{"formula": "Ba₅N₂S₂", "sg": "No. 12", "xc": "HSE", "theoretical energy band gap [eV]": 1.46}
{"formula": "BaZnCl₄", "sg": "No. 52", "xc": "r2SCAN+rVV10", "upper limit of the phonon spectrum [cm^-1]": 318, "highest zone-center longitudinal optical phonon frequency [cm^-1]": 317, "average phonon wavenumber [cm^-1]": 146, "Debye temperature from the mean phonon frequency [K]": 279, "maximum phonon gap [cm^-1]": 69, "zero-point energy [meV per atom]": 27.1}
{"formula": "ZnAs", "sg": "Pbca", "xc": "r²SCAN", "low-frequency dielectric constant": 23.0}
{"formula": "AgBiMgTe₃", "sg": "No. 11", "xc": "r2SCAN+rVV10", "cell volume per atom [A^3/atom]": 29.4}
{"formula": "anhydrite (CaSO₄)", "xc": "r2SCAN+rVV10", "bulk modulus [GPa]": 73, "lab value": "bulk modulus 54.9 GPa (295 K, Voigt-Reuss-Hill average of measured elastic constants)"}
{"formula": "Li₂MnWO₆", "sg": "No. 146", "xc": "r2SCAN+U", "hull distance [meV per atom]": 55, "mass density [g/cm^3]": 6.13}
{"formula": "Sb in place of Ge or Si at the interface of Ge on Si(111)", "case": "1.95×10¹⁴ per cm²", "xc": "HSE", "E(impurity at interface) − E(impurity in bulk Si) [eV]": 0.03, "E(impurity at interface) − E(impurity in bulk Ge) [eV]": -0.24, "partitioning energy (bulk Ge minus bulk Si) [eV]": 0.27}
{"formula": "B20 RuSi", "case": "temperature: 300, grain: 50, mass of: Si, mass: 72.6", "xc": "Boltzmann equation in r2SCAN, with Si's mass set to 72.6", "wave-like tunneling fraction of the lattice thermal conductivity at room temperature from the Boltzmann transport equation in r2SCAN with the mass of one element altered [%]": 1.51, "Γ_4ph/Γ_total of heat-carrying phonons at room temperature (r2SCAN, BTE, mass of one element changed) [%]": 4.1, "phonon MFP at 50% κ_L accumulation at room temperature from the r2SCAN BTE with the atomic mass of one element modified [nm]": 34.9, "κ_L along a at room temperature (BTE, r2SCAN, one element's mass modified) [W m-1 K-1]": 11.23, "b-axis lattice thermal conductivity at room temperature (BTE, r2SCAN) with the atomic mass of one element changed [W m-1 K-1]": 11.23, "c-axis lattice thermal conductivity at room temperature from the Boltzmann transport equation in r2SCAN with the atomic mass of one element altered [W m-1 K-1]": 11.23}
{"formula": "KCuHfS₃", "sg": "No. 63", "xc": "HSE", "theoretical lowest direct bandgap [eV]": 1.68, "theoretical energy gap including spin-orbit interaction [eV]": 1.64, "lab value": "band gap 1.7 eV (powder, diffuse reflectance), optical gap 1.7 eV (roughly, at an unstated temperature, by diffuse reflectance, on a powder)"}
{"formula": "Mg₃Ta₆O₁₁", "sg": "No. 164", "xc": "r2SCAN + spin-orbit coupling", "remark": "The undoped crystal's own electrons and holes change the coefficient by 10 μV/K or more up to 10¹⁹ per cm³ at 600 K and up to 10²⁰ at 900 K, and the second set's often at heavier doping and lower temperature too. Those values, of which some even have their sign reversed, hang on the gap, and on giving electrons and holes the same relaxation time. r2SCAN usually makes a gap too narrow. HSE06 gives these bands a gap of 1.17 eV", "undoped electrical conductivity over relaxation time at room temperature [×10¹⁸ per Ω m s]": 0.00017, "undoped electrical conductivity over relaxation time at 600 K [×10¹⁸ per Ω m s]": 0.060, "undoped electrical conductivity over relaxation time at 900 K [×10¹⁸ per Ω m s]": 0.51}
{"formula": "BaAg5In", "sg": "I-4m2", "xc": "r²SCAN", "R at λ = 450 nm [%]": 57, "R at λ = 550 nm [%]": 63, "R at λ = 633 nm [%]": 72, "R at λ = 650 nm [%]": 73}
{"formula": "Bi₃(TeO₆)(BO₃)", "sg": "No. 173", "case": "N replacing O, Wyckoff position 6c at (0.12, 0.58, 0.72)", "xc": "r2SCAN with HSE06 band edges", "ZPL of the conduction-band-to-defect transition (initial charge state 0) [eV]": 2.83, "reorganization energy for electron capture by the q = 0 defect [eV]": 0.96, "average phonon energy for electron capture in charge state 0 [meV]": 45, "lower-bound estimate of the Huang–Rhys parameter S for electron trapping in charge state 0": 21.3, "classical activation energy for non-radiative electron capture by a centre of charge 0 [eV]": 0.91, "peak emission energy E_em for electron capture at charge 0 (if radiative) [eV]": 1.87}